{"formula": "LiPb(11-20)/MgO(100)", "xc": "r2SCAN+rVV10 with HSE06 band edges", "remark": "this method failed a lab check: a barrier's change between two metals on one substrate", "electron injection barrier [eV]": 2.88, "hole injection barrier [eV]": 3.82}
{"formula": "monoclinic Cu2SiSe3", "sg": "Cc", "case": "+4.5% biaxial strain in the (100) plane", "xc": "r2SCAN", "photon energy at which the absorption coefficient reaches 10 μm⁻¹ [eV]": 1.092, "R at 589 nm [%]": 30.07, "index of refraction at 589 nm": 2.991, "extinction coefficient k at 589 nm": 1.086, "index of refraction at 193 nm": 2.223, "extinction coefficient k at 193 nm": 1.870}
{"formula": "northupite (Na3MgC2O6Cl)", "xc": "r2SCAN", "Fröhlich coupling constant α for electrons": 3.34, "binding energy of the electron polaron [meV]": 188, "e⁻ polaron eff. mass [m_0]": 1.2, "hole polaron coupling constant (Froehlich alpha)": 15.2, "average longitudinal optical (LO) phonon energy [meV]": 54}
{"formula": "monoclinic RhY6Se5", "sg": "C2/m", "xc": "r2SCAN", "N_4d(E_F) of Y in states/(eV·Y atom)": 0.88, "N_4d(E_F) of Rh in states/(eV·Rh atom)": 0.24, "N_4p(E_F) of Se in states/(eV·Se atom)": 0.076}
{"formula": "ReAlPb", "sg": "I4mm", "xc": "PBEsol", "remark": "without LO-TO splitting", "highest-frequency Γ mode without LO–TO splitting [cm-1]": 319}
{"formula": "Sr2SnSe5", "sg": "P21212", "case": "on the r2SCAN+rVV10 structure", "xc": "r2SCANh", "calculated band-gap energy [eV]": 1.82}
{"formula": "tetragonal Al7AuBa2", "sg": "P4mm", "xc": "r2SCAN", "C_abs/V of a small sphere in water (400–700 nm) [μm²/μm³]": 13, "C_abs/V of a small sphere in water (700–1350 nm) [μm²/μm³]": 5.7}
{"formula": "orthorhombic AgPd2Sr2", "sg": "Immm", "xc": "r2SCAN", "N_4d(E_F) of Sr in states/(eV·Sr atom)": 0.30, "N_4d(E_F) of Pd in states/(eV·Pd atom)": 0.11, "N_4d(E_F) of Ag in states/(eV·Ag atom)": 0.037}
{"formula": "rhombohedral Al4Pt2Ru", "sg": "R-3m", "xc": "LDA", "remark": "doubtful: it includes the strain energy of another functional's geometry", "formation energy [eV per atom]": -0.96}
{"formula": "tetragonal AlZnIr2", "sg": "P4/mmm", "xc": "PBEsol", "mean atomic volume [Å³ per atom]": 13.3}
{"formula": "hexagonal GaNbZrC", "sg": "P-6m2", "case": "P-6m2 order with 33% unlike pairs", "xc": "PBEsol+DMFT", "long-time d-shell moment in the paramagnet (maximum over sites) [Bohr magnetons]": 0.000, "maximum equal-time d-shell moment [Bohr magnetons]": 1.696, "m*/m_band": 1.037}
{"formula": "triclinic Cr2Si5O12", "sg": "P1", "xc": "r2SCAN+U", "rigidity modulus [GPa]": 36, "Young's modulus (Y) [GPa]": 89}
{"formula": "monoclinic SnMn2Sr2O8 (100) surface", "sg": "C2/m", "case": "top layer Sr, then 4 O, from the bulk band edges", "xc": "r2SCAN+U", "E_vac − E_CBM [eV]": 0.62}
{"formula": "monoclinic V2NpKO8", "sg": "C2/m", "xc": "r2SCAN", "size of the spin moment per neptunium atom with spin-orbit interaction included [Bohr magnetons]": 1.64, "spin contribution to the total magnetic moment with SOC [μB per formula unit]": 1.88}
{"formula": "hexagonal TaMgN2", "sg": "P63/mmc", "xc": "r2SCAN", "mean atomic volume [Å³ per atom]": 10.3}
{"formula": "orthorhombic ZnAg3Cl6", "sg": "Cmc21", "xc": "r2SCAN", "E_hull [meV per atom]": 40, "E_coh [eV per atom]": 2.60, "volumetric mass density [g/cm3]": 4.26}
{"formula": "tetragonal cesium pentafluoroaluminate", "sg": "P4/mmm", "xc": "PET-MAD-S 1.6 (machine-learned potential)", "lowest zone-center optical phonon frequency (negative if imaginary) [cm-1]": 59.16}
{"formula": "cubic Ca4TeO3", "sg": "Pm-3m", "xc": "LDA", "remark": "doubtful: the cell and its end members may not have kept one structure", "E_mix (ref. CaO and CaTe, both Fm-3m) [meV per atom]": 718.2}
{"formula": "As8Te58S34 glass (at.%)", "xc": "r2SCAN with HSE06's shift", "remark": "a learned potential made the glass", "index of refraction at 1550 nm": 4.139}
{"formula": "hexagonal tungsten", "sg": "P6/mmm", "xc": "HSE06", "mean atomic volume [Å³ per atom]": 16.2, "measured": "W (Im-3m): volume 15.85 Å³/atom (diffraction)"}
{"formula": "hexagonal Au5K", "sg": "P6/mmm", "xc": "r2SCAN", "magnetization M [μB/atom]": 0.00}
{"formula": "tetragonal Ca3STe2", "sg": "I4/mmm", "xc": "PBEsol", "lowest zone-center optical phonon frequency (negative if imaginary) [cm-1]": 51.26}
{"formula": "Hf3SiO8", "sg": "I-42m", "case": "Hf vacancy, site 4d at 0 0.5 0.25", "xc": "r2SCAN with HSE06 band edges", "remark": "further charges may be stable", "(3−/4−) defect level above the top of the valence band [eV]": 1.70, "(3−/4−) defect level below the bottom of the conduction band [eV]": 4.61}
{"formula": "orthorhombic Ga7Mn5Sc", "sg": "Imm2", "xc": "r2SCAN", "average volume of scandium atoms by Bader partitioning [Å^3]": 12.2, "average volume of manganese atoms by Bader partitioning [Å^3]": 13.3, "average volume of gallium atoms by Bader partitioning [Å^3]": 17.2}